compound & space group & system & functional & remark & result & experiment \\
\hline
BaSc4Zn5 & P4/mmm & - & r2SCAN & - & net magnetization 0.00 μ_B/atom & - \\
ZrSnGe2O7 & C2 & - & r2SCAN & - & number of electrons in occupied 4s states per Ge atom 0.5; occupied Ge 4s band center relative to the valence band maximum -8.59 eV; number of electrons in occupied 4p states per Ge atom 1.0; occupied Ge 4p band center relative to the valence band maximum -5.47 eV; number of electrons in occupied 2p states per O atom 5.0; occupied O 2p band center relative to the valence band maximum -3.74 eV & - \\
Mo$_{2}$W$_{2}$Se$_{7}$S & Cm & -0.5% uniaxial strain along [001] & r2SCAN+D3(BJ) & - & lowest zone-center optical phonon frequency (negative if imaginary) 24.69 cm⁻¹ & - \\
Zr$_{2}$Co & I4/mcm & - & r2SCAN & - & cell volume per atom 18.6 Å^3/atom & volume 18.62 Å³/atom (diffraction) \\
(210) NaPrTe$_{2}$ surface & Fd-3m & NaPrTe$_{2}$ termination above NaPrTe$_{2}$, from the bulk band edges & r2SCAN+rVV10 & 4f levels left out & surface electron affinity χ 3.74 eV & - \\
MgCdNp2O8 & Cmmm & - & r2SCAN & - & density of states effective mass for electrons 5.2 m_0; effective DOS N$_{c}$ (T = 300 K) 3e+20 cm^-3; energy distance to the next-lowest conduction band with the same spin orientation 0.00 eV; m$_{h}$* 40 m_0; DOS effective mass m*$_{DOS}$ (holes) 20 m_0; N$_{v}$ at 300 K 2.3e+21 cm^-3 & - \\
(10-14) CaPb(BO$_{3}$)$_{2}$ surface & R-3 & - & r2SCAN & - & surface energy per unit area 0.79 J m⁻² & - \\
Pd6AsS & Pmc21 & - & RPBE & - & RPBE-calculated hydrogen adsorption energy ΔE_H* -0.17 eV & - \\
Be$_{2}$TeSe & P-4m2 & holes & HSE06+SOC & - & maximum PF/τ at 300 K 5.4 ×10¹⁰ W/(m K² s); maximum PF/τ at 600 K 19 ×10¹⁰ W/(m K² s); maximum PF/τ at 900 K 41 ×10¹⁰ W/(m K² s) & - \\
Zr3O3N2 & Cmcm & Cr on Zr's site & the study of a defect (r2SCAN, against HSE06's band edges) & - & defect formation energy at mid-gap under the most favorable growth conditions 2.50 eV & - \\
Cs2RbCrO4 & C2 & - & r2SCAN+U & - & unsigned quadrupole coupling constant (QCC) of Rb 12.9 MHz; highest ν$_{NQR}$(Rb) 6.45 MHz; electric field gradient (EFG) V$_{zz}$ at chromium nuclei 8.22 ×10²¹ V/m²; asymmetry parameter of the electric field gradient at Cr 0.67; unsigned quadrupole coupling constant (QCC) of Cr 29.8 MHz; highest ν$_{NQR}$(Cr) 16.0 MHz & - \\
SrRu$_{2}$Ga$_{2}$C & P4/mmm & - & r2SCAN & - & Sr 4d projected DOS at the Fermi level (states/eV per Sr atom) 0.17; Ru 4d projected DOS at the Fermi level (states/eV per Ru atom) 0.32; Ga 4s projected DOS at the Fermi level (states/eV per Ga atom) 0.036; Ga 4p projected DOS at the Fermi level (states/eV per Ga atom) 0.18; C 2p projected DOS at the Fermi level (states/eV per C atom) 0.078 & - \\
Rb$_{4}$OI$_{2}$ & I4/mmm & - & HSE06 & - & computed electronic band gap 2.02 eV & - \\
Zn$_{2}$SnGeN$_{4}$ & Pmn2$_{1}$ & - & r2SCAN+SOC & The undoped crystal's own electrons and holes change the coefficient by 10 μV/K or more up to 10¹⁸ per cm³ at 900 K, and the second set's often at heavier doping and lower temperature too. Those values hang on the gap, and on giving electrons and holes the same relaxation time. r2SCAN usually makes a gap too narrow. HSE06 gives these bands a gap of 1.94 eV & σ$_{a}$/τ (undoped, 600 K) 0.00026 ×10¹⁸ per Ω m s; σ$_{a}$/τ (undoped, 900 K) 0.013 ×10¹⁸ per Ω m s; intrinsic b-axis conductivity per unit relaxation time (σ$_{b}$/τ) at T = 600 K 0.00019 ×10¹⁸ per Ω m s; intrinsic b-axis conductivity per unit relaxation time (σ$_{b}$/τ) at T = 900 K 0.010 ×10¹⁸ per Ω m s; intrinsic electrical conductivity in the c direction divided by the relaxation time at 600 K 0.00021 ×10¹⁸ per Ω m s; intrinsic electrical conductivity in the c direction divided by the relaxation time at 900 K 0.011 ×10¹⁸ per Ω m s & - \\
LaTiBi & P4/nmm & - & r2SCAN & - & maximum on-site magnetic moment 1.07 Bohr magnetons; μ$_{0M}$ 0.25 T; unsigned degree of spin polarisation at E$_{F}$ 57 %; energy by which FM order is favored over the best competing order 33 meV per magnetic atom & - \\
La$_{5}$Pb$_{3}$S & P6$_{3}$/mcm & $\mathrm{Ga_{Pb}}$, 1 in 12 & PBEsol & - & density of states N(E) averaged over approximately E$_{F}$ ± 0.4 eV 0.826 states/eV per atom & - \\
Cs2Li3GaO4 & Ibam & - & r2SCAN shifted to the HSE06 gap & - & refractive index n$_{a}$ at 589 nm 1.79; refractive index at 589 nm for light polarized along b 1.79; RI at 589 nm (along c) 1.81 & - \\
NaPr(SeO$_{4}$)$_{2}$ & P-1 & - & r2SCAN & - & frequency of the most intense IR-active phonon 855 cm⁻¹; intensity of the strongest IR band 633 km/mol; IR intensity summed over all modes 5579 km/mol; maximum polar-mode LO frequency ω$_{LO}$ 955 cm⁻¹ & - \\
TbHP$_{4}$O$_{12}$ & P2$_{1}$/c & - & r2SCAN shifted to the HSE06 gap & - & refractive index extrapolated to infinite wavelength 1.58; ε$_{inf}$ 2.49; refractive index at 589 nm 1.59; zero-frequency electronic birefringence Δn(0) 0.012; Δn at 589 nm 0.013; Abbe's number 80 & - \\
(100) Zn$_{8}$Se$_{7}$S surface & F-43m & - & r2SCAN & - & surface energy per unit area 0.61 J m⁻² & - \\
ZnAl$_{2}$S$_{4}$ & Fd-3m & - & r2SCAN & - & density of states effective mass for electrons 0.90 m_0; effective DOS N$_{c}$ (T = 300 K) 2.2e+19 cm^-3; splitting between the lowest and second-lowest conduction bands 0.00 eV; m$_{h}$* 0.74 m_0; DOS effective mass m*$_{DOS}$ (holes) 5.7 m_0; N$_{v}$ at 300 K 3.4e+20 cm^-3 & - \\
L10 FeNi & P4/mmm & - & r2SCAN & - & cell volume per atom 11.2 Å^3/atom & volume 11.49 Å³/atom (diffraction) \\
Ca$_{2}$MnHfO$_{6}$ & P2$_{1}$/c & - & r2SCAN+U & - & electric field gradient (EFG) V$_{zz}$ at calcium nuclei -2.19 ×10²¹ V/m²; asymmetry parameter of the electric field gradient at Ca 0.33; unsigned quadrupole coupling constant (QCC) of Ca 2.16 MHz; highest ν$_{NQR}$(Ca) 0.459 MHz; electric field gradient (EFG) V$_{zz}$ at manganese nuclei -0.29 ×10²¹ V/m²; asymmetry parameter of the electric field gradient at Mn 0.82 & - \\
ErFe4Al9Si6 & No. 137 & - & r2SCAN & - & L* value 79; CIE 1976 a* coordinate 0.00; b* value 2; chroma in the CIE L*a*b* colour space 2 & - \\